{"formula": "C1 N2 Na2", "sg": "C2/m", "xc": "DFT-r2SCAN", "electronic dielectric constant": 2.64, "ε_ion": 3.48, "n": 1.62, "Δn": 0.316, "reflectivity below the band gap": 0.057, "electronic polarizability [Å³ per formula unit]": 5.38}
{"formula": "O5 V2", "sg": "P21/c", "xc": "DFT-HSE06", "electronic dielectric constant": 4.94, "n": 2.22, "Δn": 0.154, "reflectivity below the band gap": 0.144, "electronic polarizability [Å³ per formula unit]": 11.6, "lab value": "O5 V2 (Pmmn): electronic permittivity = 4, refractive index = 2.42"}
{"formula": "rock-salt CsF", "sg": "Fm-3m", "case": "on the r2SCAN structure", "xc": "r²SCAN with independent particles and HSE06's gap", "electronic dielectric constant": 2.30, "lab value": "electronic permittivity = 2.16 (293 K)"}
{"formula": "Pb3SbF9", "sg": "P4/nmm", "xc": "DFT-r2SCAN", "electronic dielectric constant": 3.12}
{"formula": "Cu2 La1 O2 Te2 Y1", "sg": "P4mm", "xc": "DFT-r2SCAN", "electronic dielectric constant": 8.06, "ε_ion": 11.3, "n": 2.84, "Δn": 0.208, "reflectivity below the band gap": 0.230, "electronic polarizability [Å³ per formula unit]": 26.2}
{"formula": "Cr1 In1 Mo2 O8", "sg": "P-3m1", "xc": "r²SCAN+U and HSE06", "remark": "has imaginary modes", "electronic dielectric constant": 3.80, "ε_ion": 13.0, "n": 1.95, "Δn": 0.131, "reflectivity below the band gap": 0.104, "electronic polarizability [Å³ per formula unit]": 23.1}
{"formula": "Bi3 Mg2 O14 Sb3", "sg": "R-3m", "xc": "DFT-r2SCAN", "remark": "has imaginary modes", "electronic dielectric constant": 4.76, "n": 2.18, "Δn": 0.006, "reflectivity below the band gap": 0.138, "electronic polarizability [Å³ per formula unit]": 37.2, "highest LO frequency of the IR-active modes [1/cm]": 748}
{"formula": "Al1 Gd3 Mn1 S7", "sg": "P63", "xc": "DFT-HSE06", "electronic dielectric constant": 6.36, "n": 2.52, "Δn": 0.019, "reflectivity below the band gap": 0.187, "electronic polarizability [Å³ per formula unit]": 38.9}